{"compound": "Ni2YC2", "space_group": "Pmc2_1, #26", "method": "r2SCAN", "volume per atom [Å3/atom]": 12}
{"compound": "InCa2Cl5", "space_group": "Cmcm, #63", "method": "r²SCAN+rVV10", "volume per atom [Å3/atom]": 29}
{"compound": "CoCuAl2", "space_group": "I4/mmm", "system": "-2% uniaxial strain along [110]", "method": "r2SCAN", "volume per atom [Å3/atom]": 12}
{"compound": "cobalt triantimonide", "space_group": "Im-3, #204", "system": "at 1.5 GPa", "expt.": "CoSb3 (Im-3) at ambient pressure: volume 23.69 Å³/atom (diffraction)", "method": "HSE06", "volume per atom [Å3/atom]": 22}
{"compound": "Al2CaSi6O16", "space_group": "P1, #1", "method": "r2SCAN", "volume per atom [Å3/atom]": 13}
{"compound": "HfCoGe2", "space_group": "P4/nmm", "system": "+3% biaxial strain in the (110) plane", "method": "HSE06", "volume per atom [Å3/atom]": 16}
{"compound": "AsTe", "space_group": "Fm-3m, #225", "method": "PBEsol", "volume per atom [Å3/atom]": 25}
{"compound": "ordered Sn0.25Si0.25Ge0.5", "space_group": "P3m1, #156", "system": "+3% uniaxial strain along [1-100]", "method": "PBEsol", "volume per atom [Å3/atom]": 25}
{"compound": "Sc2MoMn", "space_group": "P4mm", "method": "r2SCAN", "volume per atom [Å3/atom]": 19}
{"compound": "In2AlP2Bi", "space_group": "P-3m1, #164", "method": "MS0", "volume per atom [Å3/atom]": 22}
{"compound": "Al2SiTe", "space_group": "I-42d, #122", "method": "r2SCAN", "volume per atom [Å3/atom]": 26}
{"compound": "NpIn2Cl3F3", "space_group": "Amm2, #38", "method": "r2SCAN", "volume per atom [Å3/atom]": 22}
{"compound": "Hf3S", "space_group": "P6_322, #182", "method": "mBEEF", "volume per atom [Å3/atom]": 20}
{"compound": "CoK6S4", "space_group": "P6_3mc, #186", "method": "r²SCAN+rVV10", "volume per atom [Å3/atom]": 28}
{"compound": "ordered Sc0.25Ga0.75N", "space_group": "P-43m, #215", "method": "r²SCAN+SOC", "volume per atom [Å3/atom]": 12}
{"compound": "Sc2BaP2", "space_group": "P-3m1, #164", "method": "r²SCAN+rVV10", "volume per atom [Å3/atom]": 26}
{"compound": "Al2Zn4Ca", "space_group": "I4/mmm, #139", "method": "r2SCAN", "volume per atom [Å3/atom]": 17}
{"compound": "rhombohedral LaAlO3", "space_group": "R-3c", "expt.": "volume 11.05 Å³/atom (diffraction)", "method": "r2SCAN", "volume per atom [Å3/atom]": 11}
{"compound": "Zn6AgHf", "space_group": "P4/mmm, #123", "method": "PBEsol", "volume per atom [Å3/atom]": 15}
{"compound": "trirutile magnesium bismuthate", "method": "r2SCAN", "volume per atom [Å3/atom]": 13}
{"compound": "V5Ta", "space_group": "P-3m1, #164", "method": "SOGGA", "volume per atom [Å3/atom]": 14}
{"compound": "HfPbGeO5", "space_group": "C2/c, #15", "method": "r2SCAN", "volume per atom [Å3/atom]": 14}
{"compound": "zircon-type lanthanum vanadate", "expt.": "LaVO4 (P21/c): volume 13.90 Å³/atom (293 K, diffraction)", "method": "PBEsol", "volume per atom [Å3/atom]": 15}
{"compound": "HgZn2Te3", "space_group": "P1, #1", "method": "PBEsol", "volume per atom [Å3/atom]": 27}
{"compound": "Th5CdS4", "space_group": "R-3m, #166", "method": "r2SCAN", "volume per atom [Å3/atom]": 25}
{"compound": "ordered Ga0.75Al0.25P0.5Sb0.25As0.25", "space_group": "P1, #1", "method": "r2SCAN", "volume per atom [Å3/atom]": 23}
{"compound": "Pd5Zn3", "space_group": "Cmmm", "system": "+3% biaxial strain in the (010) plane", "method": "PBEsol", "volume per atom [Å3/atom]": 14}
{"compound": "GeSi15", "space_group": "P-1", "method": "r2SCAN", "volume per atom [Å3/atom]": 20}
{"compound": "YCoOsGe2", "space_group": "I-4m2", "method": "MACE-MPA-0 (machine-learned potential)", "volume per atom [Å3/atom]": 17}
{"compound": "Ni2Mn", "space_group": "C2/m, #12", "system": "+2.25% uniaxial strain along [010]", "method": "PBEsol", "volume per atom [Å3/atom]": 11}
{"compound": "Cu3KSe2", "space_group": "C2/m, #12", "method": "r2SCAN", "volume per atom [Å3/atom]": 20}
{"compound": "KV2O13I3", "space_group": "Ima2, #46", "expt.": "volume 15.30 Å³/atom (293 K, diffraction)", "method": "r²SCANh", "volume per atom [Å3/atom]": 15}